Calculated properties

ε-Bi<sub>2</sub>O<sub>3</sub>, under uniaxial strain of -1% in the [100] direction by DFT-PBEsol -> atomic volume 17.4 Å³/atom; vs measured: unstrained Bi2O3 (Pccn): volume = 17.62 Å³/atom (293 K, diffraction)